Formula	Method	Unit-cell edge length a [Å]	Unit-cell edge length c [Å]	measured
CuAu-type NbIr	RPBE	2.886	3.907	a = 2.848, c = 3.863 Å (diffraction)